First-principles data

Li₄SSe (101) surface (P4/mmm, no. 123), 16.7 Å slab / vdW-DF2 / surface electron affinity χ 1.87 eV
CuPd(110) on Y2SiO5(001) (X2 oxyorthosilicate structure) / r²SCAN+rVV10 (remark: this method failed a lab check: a work of adhesion's change between two substrates) / interfacial work of separation 1.09 J m⁻² / interfacial work of adhesion (bounded above by 2γ of the metal) 1.09 J m⁻² / contact angle 116 degrees
Pb2O3 (R-3), electrons / HSE06+SOC / Seebeck coefficient at room temperature and a carrier concentration of 1e+18 cm⁻³ -537 uV/K / Seebeck coefficient at room temperature and a carrier concentration of 1e+19 cm⁻³ -340 uV/K / Seebeck coefficient at room temperature and a carrier concentration of 1e+20 cm⁻³ -154 uV/K / Seebeck coefficient at room temperature and a carrier concentration of 1e+21 cm⁻³ -37 uV/K
RbCdBr₃ (Pnma, no. 62) / r²SCAN+rVV10 / ΔHf -1.46 eV per atom [experiment: formation enthalpy -727 kJ/mol (by solution calorimetry)]
Sc₂I₂Br (C2/m, no. 12) / r²SCAN+rVV10 / mean Bader charge on scandium atoms 1.05 e / mean Bader charge on iodine atoms -0.67 e / mean Bader charge on bromine atoms -0.75 e
C₁₂H₈CoN₈ (P1̄, no. 2) / HSE06 hybrid DFT / theoretical min. direct gap 2.82 eV
Pt₄Si₃As (101̄) surface (P2₁, no. 4) / GGA-PBEsol / work function φ 4.76 eV
MnAl₅ (R3̄c, no. 167), NM calculation / r2SCAN meta-GGA / theoretical Eg 0.00 eV
BaIr₂P₂ (I4/mmm, no. 139) / PBEsol+SOC / critical temperature Tc (Coulomb pseudopotential μ* = 0.10) 3.1 K / critical temperature Tc (Coulomb pseudopotential μ* = 0.16) 1.3 K
KCr(SO4)2 (P-3) / HSE06 hybrid DFT / maximum absolute site-projected moment within Cr spheres 2.47 μ_B
LaAu₂ZnAl (F222, no. 22) / SOGGA / mean atomic volume 20.2 Å^3/atom
CsRbLi₂Zn₂O₄ (C222, no. 21), ε_[001] = -2%, uniaxial / DSH / theoretical minimum direct band gap 5.878 eV
Cd₂SbBr (I4̄2d, no. 122) / r²SCAN+rVV10 / main component Vzz of the EFG tensor at Br 3.91 ×10²¹ V/m² / Br quadrupolar asymmetry parameter ηQ 0.00 / Br quadrupolar coupling magnitude 29.2 MHz / highest pure quadrupole resonance frequency of bromine 14.6 MHz
K₃NaNb₄O₈F₈ (P2₁/m, no. 11) / r²SCANh / net spin moment 0.00 μB/atom
MnVO₃ (Cmcm, no. 63) / r²SCAN+SOC / m_orb(V) for M ∥ c -0.011 μ_B / vanadium orbital moment m_orb for S ∥ a -0.010 μ_B
Sr₄SbPO (I4mm, no. 107) / r²SCAN+rVV10 / mean on-site force constant Φii of Sr 81 N/m / mean on-site force constant Φii of Sb 72 N/m / mean on-site force constant Φii of P 62 N/m / mean on-site force constant Φii of O 114 N/m
AgSeS (P2/m, no. 10) / r2SCAN meta-GGA / plasma frequency ωp 4.55 eV / root-mean-square Fermi velocity 6.31 ×10⁵ m/s / ρ0 × λ 15.2 ×10⁻¹⁶ Ω m² / lowest free-carrier plasma energy 4.08 eV / largest principal value of ωp 5.07 eV / product of bulk resistivity and mean free path (ρ0λ) along the optimal axis 12.4 ×10⁻¹⁶ Ω m²
Hf₃Cu₄Si₂ (101̄0) surface (P6̄2m, no. 189), top layer half a plane of Cu, then Si / r2SCAN meta-GGA / work function φ 4.31 eV
CaLa2S2F4 (I4/mmm), electrons / HSE06+SOC / Seebeck coefficient at 600 K and a carrier concentration of 1e+18 cm⁻³ -521 uV/K / Seebeck coefficient at 600 K and a carrier concentration of 1e+19 cm⁻³ -325 uV/K / Seebeck coefficient at 600 K and a carrier concentration of 1e+20 cm⁻³ -142 uV/K
SrCaSn (Pnma, no. 62), hydrogen interstitial defect, defect formation energy minimized over growth conditions / r²SCAN with HSE06 band edges (remark: further charges may be stable) / defect formation energy at mid-gap 0.60 eV
FePt₃ (Pmmm, no. 47) / r2SCAN meta-GGA / site-projected magnetic moment of Fe 3.43 μ_B [experiment: FePt3 (phase not stated): ordered moment 3.3 μB (for Fe)]
TiBi2FeO6 (R3), neutral Bi vacancy (site 2 of 2), 30-atom cell, from the pure elements / r2SCAN meta-GGA / formation energy E_f -0.09 eV
Mg(ClO₄)₂ (P2₁/c, no. 14) / r2SCAN meta-GGA / 44 component of the elastic stiffness tensor in Voigt notation 30.2 GPa / 55 component of the elastic stiffness tensor in Voigt notation 18.8 GPa / 66 component of the elastic stiffness tensor in Voigt notation 28.0 GPa / 15 component of the elastic stiffness tensor in Voigt notation 4.0 GPa / 25 component of the elastic stiffness tensor in Voigt notation 8.8 GPa / 35 component of the elastic stiffness tensor in Voigt notation -2.9 GPa
BeSe (P4₂/mnm, no. 136), T/K = 600 / r2SCAN meta-GGA / median MFP of heat-carrying phonons 36 nm / κ-weighted median phonon speed 2.7 km s⁻¹ / median relaxation time τ of the heat carriers 13 ps